Simulation summary

Within OFR2, tetragonal silver tetraiodocadmate [I-42m, No. 121] (+2.4% (100) biaxial strain) is found to have a volume of 36.7 Å³ per atom.
Within DFT (PBEsol), Cu2HgSnSTe3 [Cm] (+2% uniaxial strain along [010]) is found to have a volume of 27.3 Å³ per atom.
AlHfO6V [Pnc2, No. 30] was studied in r2SCAN meta-GGA, where its volume equals 9.8 Å³ per atom.
Within r2SCAN meta-GGA, ScCoSi [Pnma] is found to have a volume of 14.5 Å³ per atom.
Ag2CdGeTe4 [I-4, No. 82] was studied in r2SCAN+rVV10, where its volume equals 31.7 Å³ per atom.
Hf2Fe2Be15 [R-3m] was studied in r2SCAN meta-GGA, where its volume equals 9.6 Å³ per atom.
Within PET-MAD-S 1.6 (machine-learned potential), Br4InRbTl2 [P2/m, No. 10] is found to have a volume of 38.0 Å³ per atom.
double perovskite Ba2CoO6W was studied in r2SCAN0, where its volume equals 13.2 Å³ per atom. When it is measured, the volume is 13.30 Å³/atom (diffraction).
Within r2SCAN+rVV10, Al2Cl8CsK [R-3, No. 148] is found to have a volume of 29.8 Å³ per atom.
A substitutionally disordered alloy of LuV0.75Co0.25O3 [Pnma, No. 62] was studied in r2SCAN+U, where its volume equals 10.9 Å³ per atom.
Within DFT (PBEsol), CdHg3S5Zn [R3m, No. 160] (at 1 gigapascals) is found to have a volume of 23.6 Å³ per atom.
NaGdRuH6 [F-43m] was studied in SCAN+rVV10, where its volume equals 9.5 Å³ per atom.
Within r2SCAN meta-GGA, CNTiV [P4/nmm, No. 129] is found to have a volume of 9.3 Å³ per atom.
CsCuHfTe3 [P2_1/m, No. 11] was studied in r2SCAN+rVV10, where its volume equals 32.8 Å³ per atom.
Within r2SCAN+rVV10, N2NiSr2 [I4/mmm, No. 139] is found to have a volume of 17.9 Å³ per atom.
Within PET-OMat-S (machine-learned potential), Al4NiSi2Y [R-3m, No. 166] is found to have a volume of 18.3 Å³ per atom.
Within PET-MAD-S 1.6 (machine-learned potential), LaCdSi [I41md] is found to have a volume of 25.2 Å³ per atom.
In2BiSbO8 [Immm] was studied in MS1, where its volume equals 13.1 Å³ per atom.
Within r2SCAN meta-GGA, Ag2AuF8 [C2/m, No. 12] is found to have a volume of 14.5 Å³ per atom.
tristrontium dinitride [P-3m1, No. 164] was studied in PET-OMat-S (machine-learned potential), where its volume equals 25.9 Å³ per atom.
NbS4Se4Sn2Ta [P-1, No. 2] was studied in r2SCAN+D3(BJ), where its volume equals 23.6 Å³ per atom.
Within HSE06 hybrid DFT, Pb4SnSe2Te3 [R3m] (-4.5% biaxial strain in the (0001) plane) is found to have a volume of 30.4 Å³ per atom.
silicon dioxide [Ibam, No. 72] was studied in r2SCAN meta-GGA, where its volume equals 12.9 Å³ per atom. In experiments on SiO2 (P3221), the volume is 13.03 Å³/atom (diffraction).
Within r2SCAN+U, AsMn2O5 [Pnnm, No. 58] is found to have a volume of 14.0 Å³ per atom.
Within DFT (PBEsol), KLiPtF6 [P312] is found to have a volume of 15.5 Å³ per atom.
Within r2SCAN+rVV10, C17H15NO2 [P-1, No. 2] is found to have a volume of 9.1 Å³ per atom.
Bi2Te5V [Pm, No. 6] was studied in r2SCAN+rVV10, where its volume equals 32.0 Å³ per atom.
Sr3ZnCoO6 [P-1] was studied in r2SCAN+U, where its volume equals 12.9 Å³ per atom. Experiment gives Sr3ZnCoO6 (R-3c) a volume of 13.04 Å³/atom (295 K, diffraction).
tungsten monosulfide [I4_1md, No. 109] was studied in SCAN+rVV10, where its volume equals 14.2 Å³ per atom.
AuHfPtZn [F-43m, No. 216] was studied in r2SCAN meta-GGA, where its volume equals 16.9 Å³ per atom.
PdPt3Y2Zn2 [P3m1, No. 156] was studied in r2SCAN meta-GGA, where its volume equals 18.5 Å³ per atom.
Hf2IrO8V [Cmm2, No. 35] was studied in DFT (PBEsol), where its volume equals 11.3 Å³ per atom.